Computed values

| crystal | symmetry | system | theory | result | measured |
|---|---|---|---|---|---|
| KYSiSe4 | P212121 | - | r2SCAN+rVV10 | net magnetic moment 0.00 μB/atom | - |
| Tl2AgCuTe2 | P-4m2 | - | r2SCAN | volume 28.4 Å³/atom | - |
| K2LiCoCl6 | P-3m1 | - | r2SCAN+rVV10 | net magnetic moment 0.00 μB/atom | - |
| AlN | - | -2.25% uniaxial strain parallel to [11-20] | rSCAN | volume 10.2 Å³/atom | unstrained AlN (P63mc): volume 10.43 Å³/atom (diffraction) |